Calculated properties

[r2SCAN+rVV10 with HSE06 band edges] P63/mmc LiNbO2(0001) on Pm-3m Sr3BiN(110): conduction offset (film less substrate) = 0.66 eV
[BEEF-vdW] InGeSb2 (space group R-3m): density of states within about 0.2 eV of the Fermi level = 0.568 states/eV per atom, mean Fermi velocity = 9.190 10⁵ m/s
[DFT-r2SCAN] TiNb₂Al₂ (space group P4/mbm): mean interband ε2 from 800 to 2500 nm = 25
[r2SCAN shifted to the HSE06 gap] Ti₂ON₂ (space group P1): refractive index at long wavelengths = 3.01, electronic permittivity = 9.04, refractive index at 589 nm = 3.34, birefringence at long wavelengths = 0.086, birefringence at 589 nm = 0.140, onset of direct absorption at 1 per μm = 2.47 eV
[DFT-r2SCAN] ThZr₂O₆ (space group P-31m): shear modulus = 71 GPa, Young's modulus = 187 GPa
[DFT-r2SCAN] La2NiPd3Sb4 (space group P-4m2): unscreened plasma energy of free electrons = 3.69 eV, least unscreened plasma energy over polarisations = 2.91 eV, lowest plasmon = 14.23 eV, sunlight absorbed by an opaque piece = 45 %, daylight through a 10 nm film = 30 %, width of hyperbolic range = 0.00 eV
[DFT-PBEsol] ordered Cd₀.₇₅Zn₀.₂₅S₀.₅Se₀.₅ (space group Amm2), (010) surface plane, 10.5 Å thin film: surface electron affinity = 4.01 eV
[DFT-r2SCAN] RhSbS (space group Pca2₁), absolute temperature 300 K: cubic forces at classical thermal displacements percent of harmonic = 13, four phonon percent of heat carrying phonons scattering = 2, tunnelling percent of conductivity = 0.00
[r2SCAN with HSE06 band edges] ZnO(10-10)–Be interface (remark: this method failed its lab check): electron barrier = -0.31 eV, hole barrier = 2.81 eV
[HSE06 + spin-orbit coupling] BiAs₂S₄ (space group P1), valence-band holes: Seebeck coefficient at 900 K (doping 1e+18 per cm³) = 696 μV/K, Seebeck coefficient at 900 K (doping 1e+19 per cm³) = 506 μV/K, Seebeck coefficient at 900 K (doping 1e+20 per cm³) = 310 μV/K, Seebeck coefficient at 900 K (doping 1e+21 per cm³) = 124 μV/K
[DFT-r2SCAN] CuIrO₂ (space group R-3m): volume = 10.5 Å³/atom
[r2SCAN+rVV10] Ba₂GeSb₄S₁₀ (space group P4₂/mbc): formation energy = -0.92 eV/atom
[PET-OMat-S (machine-learned potential)] L12 Pt₃Ag (space group Pm-3m): lowest optical phonon at the zone centre (negative if imaginary) = 109.7 cm⁻¹
[GFN1-xTB (tight binding)] NbS (niobium(II) sulfide) (space group P-3m1), Sn_Nb center, 1/18 substitution (remark: doubtful: it relaxed to a cell whose proportions differ from the given one's by over 8%): density of states within about 0.4 eV of the Fermi level = 1.539 states/eV per atom
[DFT-HSE06] β-potassium bismuth disulfide: calculated band gap = 2.14 eV [experimental value: optical gap 1.55 eV (at room temperature, by diffuse reflectance, on a powder)]
[DFT-r2SCAN] Zr₆CoSn₂ (space group P-62m): formation energy = -0.45 eV/atom
[r2SCAN+U] Ni₃Fe(PO₄)₄ (space group Pm): magnetic moment = 0.33 μB/atom
[r2SCAN with HSE06 band edges] cubic lanthanum(III) oxide, Zr_La center, Wyckoff position 8a (0, 0, 0): emission width at 300 K (hole capture at charge 0) = 0.55 eV
[DFT-r2SCAN] CaYAg4 (space group Cmmm): states at the Fermi level = 0.49 per eV per atom
[r2SCAN+rVV10] C₈H₁₆Ba₂O₁₄ (space group P-1): bulk over shear modulus = 2.62, longitudinal sound speed = 4.45 km/s, transverse sound speed = 2.24 km/s, mean sound speed = 2.51 km/s, Debye temperature = 351 K, minimum lattice thermal conductivity = 1.1 W/(m K)
[GW (G0W0@r2SCAN)] GeAsSe (space group Pnna): calculated least direct gap = 2.64 eV, quasiparticle weight at valence top = 0.76, quasiparticle weight at conduction bottom = 0.78, calculated band gap with spin-orbit coupling = 2.52 eV, calculated least direct gap with spin-orbit coupling = 2.62 eV
[BLYP] K₂AcSbS₄ (space group P2/m): volume = 30.7 Å³/atom
[r2SCAN+rVV10] CaLaBiTe (space group R3m): bulk over shear modulus = 1.65, longitudinal sound speed = 3.59 km/s, transverse sound speed = 2.08 km/s, mean sound speed = 2.31 km/s, Debye temperature = 211 K, minimum lattice thermal conductivity = 0.41 W/(m K)
[r2SCAN+rVV10] TiCu5 (space group Cmmm): volume = 12.2 Å³/atom
[DFT-HSE06] Th₃PN₆ (space group Cmc2₁): sizes of the largest moments within atomic spheres (N) = 0.21 μB
[r2SCAN+U] Cr₂MoSiO₆ (space group P1), absolute temperature 300 K: lattice thermal conductivity = 11 W/(m K), isotopically pure lattice thermal conductivity = 11 W/(m K), lattice thermal conductivity in 100 nm grains = 6.7 W/(m K), lattice thermal diffusivity = 3.8 mm²/s, isochoric heat capacity = 2.94 MJ/(m³ K), heat capacity weighted anharmonic linewidth percent of frequency = 1.4
[DFT-HSE06] TaMo2SiC4 (space group P3m1): density of states within about 0.2 eV of the Fermi level = 0.211 states/eV per atom
[DFT-PBEsol] Cu3Au2Sn (space group C2/m), -3% biaxial strain in the (010) plane, other dimensions held: lowest optical phonon at the zone centre (negative if imaginary) = 85.10 cm⁻¹
[r2SCAN+rVV10] KNa₂AcI₆ (space group R3): mean Bader basin volume (K) = 22.9 Å³, mean Bader basin volume (Na) = 10.2 Å³, mean Bader basin volume (Ac) = 27.5 Å³, mean Bader basin volume (I) = 58.2 Å³
[r2SCAN+rVV10 shifted to the HSE06 gap] RbB5O6(OH)4·2H2O (space group Aea2): refractive index at long wavelengths = 1.46, electronic permittivity = 2.14, refractive index at 589 nm = 1.47, birefringence at long wavelengths = 0.045, birefringence at 589 nm = 0.047, Abbe number = 87
[r2SCAN+rVV10] Cs₂CeSc₂S₆ (space group C2/m): nearest neighbours (Sc–S) = 2.61 Å, nearest neighbours (Ce–S) = 2.72 Å, nearest neighbours (Cs–S) = 3.43 Å
[DFT-r2SCAN] MgZnSnO4 (space group Imma): shear modulus = 75 GPa, Young's modulus = 195 GPa